DFT results

PET-OMAD-S (machine-learned potential) gives Mg3Cd2ZnTe6 (P-4m2) a B0 of 38 GPa.

r²SCAN gives the (010) surface of VNiB (Cmcm) (no spin) a surface energy of 3.1 J m-2.

PBEsol gives InGa4As2Sb3 (Imm2) (+1% biaxial strain in the (001) plane) a strain energy Es of 1.418 meV atom⁻¹ and a mean in-plane stress σ∥ (positive = tensile) of 0.824 GPa.

PBEsol predicts that the point defect La_U in Ru1 Si1 U1 (Pnma) (1 out of 8) has a spin polarisation near the Fermi level of 16.95 %, a net μ_spin per cell of 5.834 μ_B and a largest local spin magnetic moment μ_spin of 1.231 μ_B.

HSE06 + spin-orbit coupling predicts that conduction-band electrons in B2 Ga1 Li3 O6 (P-1) has a maximum S²σ/τ at 300 K of 3.3 ×10¹⁰ W/(m K² s), a maximum S²σ/τ at 600 K of 9.1 ×10¹⁰ W/(m K² s) and a maximum S²σ/τ at 900 K of 16 ×10¹⁰ W/(m K² s).

r²SCAN gives NaGaOSe (Pmc21) (remark: elastically unstable) a C11 of 89.0 GPa, a C12 of 21.7 GPa, a C13 of 10.4 GPa, a C22 of 48.3 GPa, a C23 of 23.5 GPa and a C33 of 118 GPa.

r²SCAN predicts that HgZnS2 (P-4m2) (remark: without LO-TO splitting) has a highest Γ-point phonon frequency of 301 cm^-1.

r²SCAN predicts that As2 In1 Na1 O7 (C2/c) has a volume of 13 Å^3/atom. As measured, it has a volume of 13.10 Å³/atom (293 K, diffraction).

r²SCAN+rVV10 and r²SCAN predicts that Ag1 Al1 Si1 Te4 (I-4) has a largest thickness-shear coupling k² of 0.2 %, a maximum clamped-film piezoelectric constant e31,f of 0.08 C/m² and a largest energy harvesting figure of merit e31,f²/ε of 0.07 GPa.

r²SCAN+rVV10 predicts that In1 Np3 Rb3 S8 (R-3m) has a density of states at the Fermi level of 0.21 per eV per atom.

r²SCAN predicts that As1 In1 Ni5 (P4/mmm) has a calculated Eg of 0.0 eV.

PET-OMat-S (machine-learned potential) gives Au1 Sb1 Sr2 (Fm-3m) a volume of 31 Å^3/atom.

r²SCAN gives La3 O6 Pd1 (R-3) an rms thermal displacement of La atoms parallel to c at 298 K of 0.075 Å, an rms vibrational amplitude of lanthanum in a direction perpendicular to c at 298 K of 0.068 Å, an rms thermal displacement of Pd atoms parallel to c at 298 K of 0.069 Å, an rms vibrational amplitude of palladium in a direction perpendicular to c at 298 K of 0.061 Å, an rms thermal displacement of O atoms parallel to c at 298 K of 0.092 Å and an rms vibrational amplitude of oxygen in a direction perpendicular to c at 298 K of 0.083 Å.

r²SCAN+rVV10 predicts that RbTl2PaTe4 (P2/m) has an avg. Bader vol. (Rb) of 27.4 Å^3, an avg. Bader vol. (Tl) of 34.5 Å^3, an avg. Bader vol. (Pa) of 23.1 Å^3 and an avg. Bader vol. (Te) of 46.0 Å^3.

r²SCAN gives C4H10Se (P1) (+1% biaxial strain in the (010) plane) (remark: doubtful) a conduction-band effective mass of 1.08 mₑ.

r²SCAN+rVV10 gives C11H20N2O4 (P-1) a conduction-band density-of-states effective mass of 1.6 mₑ, an effective density of states for electrons at T = 300 K of 5.1e+19 cm⁻³, an energy separation between the two lowest conduction bands of 0.20 eV, a hole effective mass mh* of 6.7 mₑ, a density-of-states mass md* for holes of 5.4 mₑ and an effective density of states in the valence band at 300 K of 3.1e+20 cm⁻³.